Computed values

Lu6CN2 (space group C2/m) by optB88-vdW (remark: doubtful: it includes the strain energy of another functional's geometry) -> formation energy -1.05 eV/atom
TlTmSe2 (space group R-3m), (0001) surface, ending in half a plane of Tl over Se, from the bulk band edges by r2SCAN+rVV10 (remark: 4f levels left out) -> conduction band minimum below the vacuum level 2.30 eV
TiRh3 (space group Pm-3m), +2.4% equibiaxial strain in (110) by MACE-MPA-0 (machine-learned potential) -> strain energy per atom 21.22 meV/atom, average in-plane stress (tensile positive) 9.429 GPa
La3Ni2Al3 (space group Cmcm) by DFT-r2SCAN -> electron occupation of the 3p subshell per aluminum atom 2.1, occupied Al 3p band center relative to the Fermi level -2.12 eV
Er6Ni2Ga (space group Immm) by DFT-r2SCAN -> Er 5d PDOS at E_F (states/eV/Er atom) 0.81, Ni 3d PDOS at E_F (states/eV/Ni atom) 0.36, Ga 4s PDOS at E_F (states/eV/Ga atom) 0.031, Ga 4p PDOS at E_F (states/eV/Ga atom) 0.28
Zr3S (space group Cmcm) by DFT-r2SCAN -> mean atomic volume 19.6 Å^3/atom
CsAgHfTe3 (space group P21/m), Cs antisite on the Ag site, in the growth limit that most favours this defect by r2SCAN+rVV10 with HSE06 band edges -> formation energy in the +2 charge state with the Fermi level at the valence band maximum 3.00 eV, formation energy in the +1 charge state with the Fermi level at the valence band maximum 2.92 eV, formation energy in the 0 charge state with the Fermi level at the valence band maximum 2.79 eV
AcAl3(BO3)4 (space group R32) by r2SCAN shifted to the HSE06 gap -> long-wavelength index of refraction 1.73, ε_∞ 3.01, 589 nm refractive index 1.75, double refraction at long wavelengths 0.055, 589 nm birefringence 0.057, Abbe number 79
Cr2N (dichromium nitride) (space group P-31m), evaluated at temperature T = 300 K by DFT-r2SCAN -> phonon thermal conductivity along the a axis 26 W/m-K, lattice thermal conductivity along the b axis 26 W/m-K, κ_L,c 31 W/m-K [measured: thermal conductivity = 21.7 W/(m K) (293 K, zero porosity), thermal conductivity = 22 W/(m K) (294 K, approximate value)]
R-3m RbLaSe2(10-14)/Pm-3m Ca3PN(110) heterostructure by r2SCAN+rVV10 with HSE06 band edges -> valence band lineup (film measured from the substrate) -2.68 eV, conduction band lineup (film measured from the substrate) -1.43 eV
Ca3Ga2N4 (space group C2/c), n-type carriers by HSE06 + SOC -> peak relaxation-time-normalized power factor at 300 K 2.1 ×10¹⁰ W/(m K² s), peak relaxation-time-normalized power factor at 600 K 6.2 ×10¹⁰ W/(m K² s), peak relaxation-time-normalized power factor at 900 K 15 ×10¹⁰ W/(m K² s)
Pnma LaScO3(001) on Fm-3m Au(110) by r2SCAN+rVV10 (remark: an idealized interface; this method failed its lab check) -> inverse interface capacitance (electronic and ionic response) 0.9 m²/F, additional equivalent oxide thickness (EOT) including ionic relaxation 0.3 Å
C10H6Cl2N2S2 (space group P-1) by PBEsol+D3(BJ) -> average electron effective mass 1.10 m0
FeOCl (iron oxychloride) (space group Pmmn) by r2SCAN+U+rVV10 -> maximum phonon frequency 662 cm^-1, average phonon frequency 286 cm^-1, first-moment Debye temperature 549 K, largest frequency gap in the phonon band structure 0 cm^-1, E_ZPE 53.2 meV/atom, specific heat at constant volume at 298 K 0.582 J/g·K
Ta3Al gate on a-HfSiO4 by r2SCAN with HSE06 band edges (remark: a learned potential made the glass; doubtful) -> p-type SBH 4.695 eV
CoNi3 (space group P4/mmm) by DFT-r2SCAN -> on-site magnetic moment m_Co 1.99 μ_B [measured: CoNi3 (Fm-3m): ordered moment = 1.9 μB (for Co, neutron diffraction)]
HfNbAl4 (space group F-43m) by DFT-r2SCAN -> principal EFG component V_zz at the Hf site 0.00 ×10²¹ V/m², principal EFG component V_zz at the Nb site 0.00 ×10²¹ V/m², principal EFG component V_zz at the Al site 0.20 ×10²¹ V/m², Al quadrupolar asymmetry parameter η_Q 0.00, Al NQCC (absolute value) 0.720 MHz, highest NQR transition frequency for Al 0.216 MHz
Ba2TiS4 (space group Pnma), S vacancy, site 8d at 0.17 0.51 0.65 by r2SCAN+rVV10 with HSE06 band edges (remark: further charges may be stable; From another starting structure this defect rearranged the whole cell, so a lower form exists, its energies are upper limits, and its levels may be wrong) -> E_ZPL (electron capture, initial charge +2) 2.22 eV, lattice reorganization energy λ (e⁻ capture, initial q = +2) 0.53 eV, ⟨ħω⟩ (e⁻ capture, initial q = +2) 31 meV, lower-bound estimate of the Huang–Rhys parameter S for electron trapping in charge state +2 17.1, classical electron capture barrier ΔE_b (initial charge +2) 1.37 eV, vertical emission energy for radiative electron capture by the +2 state 1.70 eV
Na3CoIn3O8 (space group R-3m) by r2SCAN+U -> ⟨q_Bader⟩(Na) 0.87 e, ⟨q_Bader⟩(Co) 1.66 e, ⟨q_Bader⟩(In) 1.89 e, ⟨q_Bader⟩(O) -1.24 e
CaTiN2 (space group P4/nmm) by DFT-HSE06 -> calculated VBM–CBM gap 1.94 eV
La2AuAs (space group Cmcm) by r2SCAN+rVV10 -> shear modulus 24.5 GPa, E-modulus 65.6 GPa, Poisson ratio (ν) 0.34, crystal density 7.99 g/cm³, bulk modulus 66.0 GPa, universal anisotropic index 2.1
junction between germanium and GaP0.3125As0.6875, strained to ZnSe (110) by HSE06 + SOC -> valence band lineup (first layer measured from the second layer) 0.679 eV, calculated band gap of the first layer 0.713 eV, calculated band gap of the second layer 1.518 eV
ordered MgSe0.5S0.5 (space group P-4m2) by DFT-r2SCAN -> conduction-band Fröhlich electron–phonon coupling constant 0.847, polaronic binding energy of a conduction electron 41 meV, electron polaron effective mass 0.32 m0, Fröhlich polaron coupling constant for holes 1.94, E_b (hole polaron) 95 meV
LaCo4Ga8 (space group I4/mmm) by DFT-r2SCAN -> La 5d PDOS at E_F (states/eV/La atom) 0.58, La 4f PDOS at E_F (states/eV/La atom) 0.097, Co 3d PDOS at E_F (states/eV/Co atom) 0.96, Ga 4s PDOS at E_F (states/eV/Ga atom) 0.050, Ga 4p PDOS at E_F (states/eV/Ga atom) 0.19
TaWNbRu (space group F-43m) by PET-OMAD-S (machine-learned potential) -> formation energy -0.10 eV/atom
ordered Hf0.5Ti0.5As0.5P0.5 (space group P63mc) by revTPSS -> density of states N(E) averaged over approximately E_F ± 0.2 eV 0.280 states/eV per atom
In2Se3-oct/WSTe bilayer by r2SCAN+rVV10 (remark: unreliable, as it has next to no gap) -> interlayer binding energy per unit area 17.39 meV Å⁻², vdW gap width 3.664 Å, interface dipole energy 1.18 eV
La2NiGa10 (space group I4/mmm) by DFT-r2SCAN -> energy width ΔE of the hyperbolic window 0.00 eV, ⟨ε_2^inter⟩ (800–2500 nm) 44
YPtGa2 (space group Cmcm) by DFT-r2SCAN (remark: metallic, and in good metals electrons carry most of the heat) -> bulk/shear modulus ratio 1.96, longitudinal sound velocity 4.52 km s⁻¹, S-wave velocity V_S 2.49 km s⁻¹, mean sound velocity v_m 2.78 km s⁻¹, Debye temperature 314 K, minimal lattice thermal conductivity (k_min) 0.76 W/m-K
LaCuGa3 (space group I4mm), uniaxially strained by +1% along [110] by DFT-r2SCAN -> calculated VBM–CBM gap 0.00 eV [measured: unstrained LaCuGa3 (I4mm): band gap = 0 eV (a metal, no gap)]
Hf2MoIn (space group Fm-3m) by r2SCAN+rVV10 -> formation energy -0.17 eV/atom
Mg2HgS3 (space group Cmc21) by at 0 K, r2SCAN -> largest linear electro-optic coefficient at constant strain 5.09 pm/V, clamped (n³r)_max 54.8 pm/V, maximum ratio of clamped n³r to the dielectric constant in the field direction 5.42 pm/V